When Na₂Pb₂InBr₇ in Imm2, No. 44 is calculated with r2SCAN shifted to the HSE06 gap + SOC, the na(589 nm) is 2.37, the index of refraction for b-polarized light (589 nm) is 2.24 and the refractive index for 589 nm light polarised parallel to the c-axis is 2.45.

When divanadium nitride in Pnnm, No. 58 is calculated with PET-OMat-S (machine-learned potential), the lowest zone-center optical phonon frequency (negative if imaginary) is 187.8 cm⁻¹.

We ran r2SCAN+rVV10 with HSE06 band edges on an aluminum dopant on a silicon site in CaAg₂SiSe₄ in I222, No. 23 (in the growth environment that most promotes this defect) (remark: Its formation energy is below zero at every Fermi level, so either the crystal takes up this defect in bulk, or a competing phase that would limit it isn't listed) and found that its formation energy with the Fermi level at midgap is -0.74 eV.

We ran DFT (r2SCAN) on Zr₃TcZn₂ in P4/mmm, No. 123 and found that its volume per atom is 18.2 A^3/atom.

We ran r2SCAN+rVV10 on NbW₂MoS₈ in Pmm2, No. 25 and found that its stiffness matrix element C11 is 233 GPa, its stiffness matrix element C12 is 9.4 GPa, its stiffness matrix element C13 is 59.1 GPa, its stiffness matrix element C22 is 55.6 GPa, its stiffness matrix element C23 is 9.7 GPa and its stiffness matrix element C33 is 232 GPa.

When Sr₃Cu₂Sc₂O₅S₂ in I4/mmm, No. 139 is calculated with hybrid DFT (HSE06), the calculated smallest direct gap is 3.10 eV and the calculated energy gap including spin-orbit interaction is 3.08 eV. Experiment gives it a band gap of 3.11 eV (powder, diffuse reflectance).

When In₃P₂Sb in Cm, No. 8 is calculated with PET-OMAD-S (machine-learned potential), the lowest zone-center optical phonon frequency (negative if imaginary) is 33.25 cm⁻¹.

When Sr2Mg2Au2Si3Ge in C2 is calculated with hybrid DFT (HSE06), the ΔEf is -0.49 eV per atom.

When the (211) facet of Ta₅W₄ in I4/mmm, No. 139 is calculated with r2SCAN+rVV10, the work function is 4.41 eV.

When Ba3In2O6 in I4/mmm is calculated with hybrid DFT (HSE06), the calculated energy band gap is 2.12 eV. In the lab, it shows a band gap of 2.8 eV (tetragonal, powder).

When RhBi on ZnO(000-1) is calculated with DFT (r2SCAN), the interfacial energy γ is 1.26 J m-2.

We ran r2SCAN+U on AlCrMoO₆ in P4₂nm, No. 102 and found that its rms vibrational amplitude of aluminum along a single axis at T = 298 K is 0.061 Å, its rms vibrational amplitude of chromium along a single axis at T = 298 K is 0.054 Å, its rms vibrational amplitude of molybdenum along a single axis at T = 298 K is 0.052 Å and its rms vibrational amplitude of oxygen along a single axis at T = 298 K is 0.066 Å.

When the (010) facet of HfTi₂CrC₄ in C2/m, No. 12 (6.1 Å slab) is calculated with DFT (r2SCAN), the average nearest-neighbor distance ⟨dNN⟩ is 1.994 Å, the distance between the top and bottom atomic planes of the slab is 4.762 Å and the shortest interatomic distance d_min is 1.844 Å.

We ran DFT (r2SCAN) on LaCu₅Ga₇ in Imm2, No. 44 and found that its orbital-resolved DOS at EF for La 5d (eV⁻¹ per La atom) is 0.46, its orbital-resolved DOS at EF for La 4f (eV⁻¹ per La atom) is 0.099, its orbital-resolved DOS at EF for Cu 3d (eV⁻¹ per Cu atom) is 0.080, its orbital-resolved DOS at EF for Ga 4s (eV⁻¹ per Ga atom) is 0.065 and its orbital-resolved DOS at EF for Ga 4p (eV⁻¹ per Ga atom) is 0.21.

When Ba2Cu3Al5 in Ibam is calculated with DFT (r2SCAN), the volume-normalized absorption cross section of a small nanosphere in water (400–700 nm) is 21 μm²/μm³ and the volume-normalized absorption cross section of a small nanosphere in water (700–1350 nm) is 5.5 μm²/μm³.

We ran r2SCAN+rVV10 on interstitial sulfur in ordered Hg₀.₂Cd₀.₈S in R3m, No. 160 and found that its S–host binding energy for a single guest atom is -1.34 eV, its volume occupied by a single inserted S atom is 19.2 Å3 and its S-induced change in net cell magnetic moment (one atom added) is 0.00 Bohr magnetons.

When K₆Au₂HgO in C2/m, No. 12 is calculated with DFT (r2SCAN), the 3p-projected electron count per K site in the occupied bands is 5.9, the occupied K 3p band centre relative to EF is -15.35 eV, the 5d-projected electron count per Au site in the occupied bands is 9.9, the occupied Au 5d band centre relative to EF is -3.99 eV, the 5d-projected electron count per Hg site in the occupied bands is 10 and the occupied Hg 5d band centre relative to EF is -7.68 eV.

When Hf2Zr6Pd3Ag in P4/mmm is calculated with DFT (r2SCAN), the plasma frequency is 3.78 eV, the rms Fermi velocity ⟨v_F²⟩^(1/2) is 4.46 ×10⁵ m/s, the electrical resistivity times electron MFP is 16.8 ×10⁻¹⁶ Ω m², the minimum plasma frequency is 2.66 eV, the maximum Drude plasma frequency is 4.23 eV and the ρλ product along the best axis is 13.3 ×10⁻¹⁶ Ω m².

When SrCaSi in Pnma is calculated with DFT (r2SCAN), the ΔEf is -0.55 eV per atom.

We ran DFT (r2SCAN) on SrPtP₂ in Cmcm, No. 63 and found that its volume-normalized absorption cross section of a small nanosphere in water (400–700 nm) is 11 μm²/μm³ and its volume-normalized absorption cross section of a small nanosphere in water (700–1350 nm) is 3.5 μm²/μm³.

We ran r2SCAN's bands fitted to HSE06's (with spin-orbit coupling) on chalcopyrite BeSnAs₂ in I4̄2d, No. 122 (temperature: 600, bands: hse06, carriers: electrons, doping: 19) and found that its band gap used in the calculation (HSE06 with spin-orbit coupling) is 1.14 eV.

We ran r2SCAN + SOC on mercury thioindate in Fd3̄m, No. 227 (remark: The undoped crystal's own electrons and holes change the coefficient by 10 μV/K or more up to 10¹⁹ per cm³ at 900 K, and the second set's often at heavier doping and lower temperature too. Those values hang on the gap, and on giving electrons and holes the same relaxation time. r2SCAN usually makes a gap too narrow. HSE06 gives these bands a gap of 1.42 eV) and found that its intrinsic carrier concentration at 600 K is 6.6e+15 cm^-3 and its intrinsic carrier concentration at 900 K is 2.4e+17 cm^-3.

We ran hybrid DFT (HSE06) on thallous fluoride in P4/nmm, No. 129 (at 2 GPa) and found that its calculated direct gap Eg,dir is 3.668 eV.

When mobile electrons in RhSnSbO₆ in P4₂nm, No. 102 is calculated with r2SCAN + SOC, the maximum S²σ/τ at 300 K is 8.1 ×10¹⁰ W/(m K² s), the maximum S²σ/τ at 600 K is 24 ×10¹⁰ W/(m K² s) and the maximum S²σ/τ at 900 K is 42 ×10¹⁰ W/(m K² s).